{"formula": "IrPd3K2Te4", "sg": "P-4m2", "xc": "DFT (r2SCAN)", "volume per atom [A^3/atom]": 26}
{"formula": "Mo2RuCu", "sg": "P4mm", "xc": "PET-OMat-S (machine-learned potential)", "elastic stiffness constant C11 [GPa]": 257.5, "elastic stiffness constant C12 [GPa]": 214.6, "elastic stiffness constant C13 [GPa]": 194.8, "elastic stiffness constant C33 [GPa]": 315.5, "elastic stiffness constant C44 [GPa]": -7.87}
{"formula": "AgAlS2", "sg": "P3m1", "xc": "r2SCAN+rVV10", "electron density-of-states effective mass [m₀]": 0.54, "minimum directional electron effective mass [m₀]": 0.34, "largest principal value of the conduction-band effective mass tensor [m₀]": 0.35, "interband spacing to the next-higher band at the electron band edge [eV]": 3.03, "hole DOS mass [m₀]": 3.58, "lowest hole effective mass in any crystal direction [m₀]": 0.81}
{"formula": "Ge2SiN4", "sg": "Cc", "case": "In substituting for Ge (site 1 of 2), substitution level 1/8", "xc": "DFT (PBEsol)", "computed maximum bandgap in the neighbourhood of the Fermi energy [eV]": 2.000, "computed ε(lowest unoccupied) − ε(highest occupied) [eV]": 0.000}
{"formula": "NaTl-type LiZn", "sg": "Fd-3m", "xc": "PBEsol with the coupling to phonons", "γ [mJ/(mol K²)]": 2.04}
{"formula": "TiPbCa2O6", "sg": "I4/m", "xc": "DFT (PBE)", "computed VBM–CBM gap [eV]": 1.6}
{"formula": "AlMg2Si3", "sg": "P4/mmm", "xc": "DFT (r2SCAN)", "α_sol (flat surface) [%]": 19, "plasmonic quality factor −ε_1/ε_2 at 250 nm": 2.52, "reflectivity at 250 nm [%]": 81, "T_vis (daylight, 10 nm thick film) [%]": 24}
{"formula": "Ba4PdHg3", "sg": "Im-3m", "xc": "r2SCAN+rVV10", "minimum principal-axis plasma energy ħω_p,min [eV]": 4.42, "α_sol (flat surface) [%]": 40, "plasmonic quality factor −ε_1/ε_2 at 800 nm": 0.67}
{"formula": "rocksalt ScSb", "sg": "Fm-3m", "xc": "BLYP", "volume per atom [A^3/atom]": 27, "measured": "volume 25.05 Å³/atom (diffraction)"}
{"formula": "Ba4Cu3ZrO9", "sg": "Pm-3n", "case": "double counting: following, kelvin: 600", "xc": "PBEsol+DMFT at 600 K, paramagnetic", "PM-state E_gap (DMFT) [eV]": 0.0, "DMFT mass renormalization": 3.0, "DMFT electronic specific heat coefficient per formula unit [mJ/(mol K²)]": 19.4, "maximum persistent local moment μ_loc (one Cartesian component, paramagnetic DMFT) [μB]": 0.4, "largest DMFT instantaneous on-site magnetic moment (z component) [μB]": 0.83}
{"formula": "InKTe2", "sg": "I4/mcm", "xc": "DFT (PBEsol)", "remark": "without LO-TO splitting", "highest phonon wavenumber at q = 0 (without LO–TO splitting) [cm⁻¹]": 184}
{"formula": "Ti2Ta", "sg": "I4/mmm", "xc": "DFT (PBE)", "computed VBM–CBM gap [eV]": 0.0}
{"formula": "MoSi2-type PdTi2", "case": "+0.75% isotropic strain within the (001) plane", "xc": "MACE-MPA-0 (machine-learned potential)", "frequency of the lowest Γ-point optical mode (negative values denote imaginary frequencies) [cm⁻¹]": 153.0}
{"formula": "CaTlSbTe3", "sg": "C2/m", "xc": "rev-vdW-DF2", "volume per atom [A^3/atom]": 33}
{"formula": "LaTiO2N", "sg": "Imma", "xc": "DFT (r2SCAN)", "volumetric mass density [g/cc]": 6.33, "decomposition energy ΔE_d (compound minus competing phases) [meV atom⁻¹]": 51, "cohesive energy (E_coh) [eV per atom]": 6.75}
{"formula": "CuMgSc", "sg": "P-62m", "case": "spin-unpolarized", "xc": "DFT (r2SCAN)", "volumetric mass density [g/cc]": 3.95, "cohesive energy (E_coh) [eV per atom]": 3.36, "total DOS at the Fermi energy [per eV per atom]": 0.83}
{"formula": "HfSSe", "sg": "P-3m1", "case": "two-dimensional structure, thickness of 2 layers", "xc": "PBE+D3(BJ)", "energy of cleavage [J m-2]": 0.4}
{"formula": "TaScO4", "sg": "I-4m2", "xc": "MACE-MPA-0 (machine-learned potential)", "volume per atom [A^3/atom]": 14}
{"formula": "LiNi2FeO4", "sg": "I4/mmm", "xc": "r2SCAN+rVV10", "volumetric mass density [g/cc]": 5.79, "decomposition energy ΔE_d (compound minus competing phases) [meV atom⁻¹]": 1, "cohesive energy (E_coh) [eV per atom]": 5.05}
{"formula": "CoCu5Li6O12", "sg": "C2/m", "xc": "DFT (r2SCAN)", "ΔE_f [eV per atom]": -1.3}
{"formula": "GaReGe", "sg": "I4mm", "xc": "DFT (r2SCAN)", "volumetric mass density [g/cc]": 12.62, "cohesive energy (E_coh) [eV per atom]": 4.79}
{"formula": "PNCl2", "sg": "Ibca", "xc": "r2SCAN+D4", "ΔE_f [eV per atom]": -0.8, "measured": "P3N3Cl6 (Pnma): formation enthalpy -194.1 kcal/mol (298 K)"}
{"formula": "orthorhombic MgSiN2", "case": "carriers: electrons", "xc": "a calculation of masses (PBEsol's bands fitted to HSE06's, without spin-orbit coupling)", "smallest HSE06-calculated vertical energy difference between the electron band and the next band near the CB edge [eV]": 1.06}
{"formula": "wurtzite BN", "xc": "DFT (PBE)", "incompressibility [GPa]": 371, "measured": "bulk modulus 410 GPa (wurtzite)"}